Compound	Space group	measured	Functional	Result
TiMoZn4	No. 216	-	DFT (r2SCAN)	E_form -0.15 eV/atom
LiCaRhF6	No. 163	-	r²SCAN + SOC	energy separation of the spin-split valence bands 0.00 meV; linear spin-splitting coefficient for holes 0.00 eV Å; spin splitting of the conduction band 0.00 meV; spin-splitting strength α in the conduction band 0.00 eV Å
LiTaCoGa	F-43m	-	DFT (r2SCAN)	conduction-band effective mass 3.00 m0
CePd2As2	No. 139	saturation moment per atom 0.4 μB (tetragonal ThCr2Si2-type, single crystal, in a saturating field, 2 K, isothermal magnetisation)	DFT (r2SCAN)	total magnetic moment per atom 0.18 μ_B/atom